RbErP2O7 (P21/c) was studied in hybrid DFT (HSE06) (remark: 4f levels left out), where its calculated band gap equals 6.9 eV.
Cd6S3SeTe2 (P3m1) was studied in GW (G0W0@r2SCAN), where its calculated band gap equals 0.8 eV.
Within B3LYP, Cu2ZnSnS4 (I-4) (geometry: r2SCAN) is found to have a calculated band gap of 1.6 eV.
Within GW (G0W0@r2SCAN), Bi2OS2 (C2/m) is found to have a calculated band gap of 2.2 eV. In experiments on Bi2OS2 (tetragonal layered, CeOBiS2 type, P4/nmm), the band gap is 0.99 eV (powder, diffuse reflectance).
Within MS-B86bl, the (101) facet of Sr4SnP (P4/mmm) (slab thickness = 13.1 Å) is found to have a calculated band gap of 0.0 eV.
Within hybrid DFT (HSE06), CsGe (I4_1/acd) is found to have a calculated band gap of 1.5 eV.
Ag2HgGeSe4 (Pmn21) was studied in DFT (r2SCAN), where its calculated band gap equals 0.0 eV.
AgCuHgSiSe4 (I-4) was studied in HSEsol, where its calculated band gap equals 0.9 eV.
Within DFT (r2SCAN), Co2Ni4B (I4/mmm) is found to have a calculated band gap of 0.0 eV.
Within r2SCAN+rVV10, Sb2F5 (P2) is found to have a calculated band gap of 1.2 eV.
Within hybrid DFT (HSE06), MgLa2SiO6 (I4/m) ((001) plane strained biaxially by -1.2%) is found to have a calculated band gap of 4.7 eV.
Li5PS (P4/mmm) was studied in DD-RSH-CAM, where its calculated band gap equals 2.4 eV.